Formula & Symmetry & Functional & r2SCAN-calculated heat capacity Cp at 300 K [J/(mol K)] & lab value \\
\hline
Pa2Re3Al9 & Cmcm & r²SCAN, quasi-harmonic to first order, at constant pressure, with the electrons' part, if any & 319 & - \\
AuCu3-type YTl3 & Pm-3m & r²SCAN, quasi-harmonic to first order, at constant pressure, with the electrons' part, if any & 104.4 & - \\
yttrium ruthenium boride YRu$_{2}$B$_{2}$ & Fddd & r²SCAN, quasi-harmonic to first order, at constant pressure, with the electrons' part, if any & 102.0 & - \\
monoclinic nickel diphosphide (NiP2) & - & r²SCAN, quasi-harmonic to first order, at constant pressure, with the electrons' part, if any & 62.1 & NiP2 (cubic pyrite type, Pa-3): heat capacity 66.96 J/(mol K) (ceramic, 303.64 K, calorimetry with 4He cooling) \\
chalcopyrite lithium indium sulfide (LiInS2) & I$\bar{4}$2d & r²SCAN, quasi-harmonic to first order, at constant pressure & 89.2 & LiInS2 (Pna21): heat capacity 92.8 J/(mol K) (300 K) \\
Li$_{2}$ZrN$_{2}$ (lithium zirconium nitride) & P$\bar{3}$m1 & r²SCAN, quasi-harmonic to first order, at constant pressure, with the electrons' part, if any & 91.5 & - \\
aluminum tungsten oxide AlWO$_{4}$ & Immm & r²SCAN, quasi-harmonic to first order, at constant pressure, with the electrons' part, if any & 103.2 & - \\
Ca$_{2}$LaSbO$_{6}$ & Pc & r²SCAN, quasi-harmonic to first order, at constant pressure, with the electrons' part, if any & 202 & - \\
MoP (molybdenum phosphide) & P$\bar{6}$m2 & r²SCAN, quasi-harmonic to first order, at constant pressure, with the electrons' part, if any & 43.0 & - \\
PrNi2Ge2 & I4/mmm & r²SCAN, quasi-harmonic to first order, at constant pressure, with the electrons' part, if any & 123.0 & - \\
molybdenum beryllium carbide Mo$_{6}$Be$_{2}$C$_{7}$ & R$\bar{3}$m & r²SCAN, quasi-harmonic to first order, at constant pressure, with the electrons' part, if any & 244 & - \\
BeGeN2 & Pna21 & r²SCAN, quasi-harmonic to first order, at constant pressure, with the electrons' part, if any & 58.8 & - \\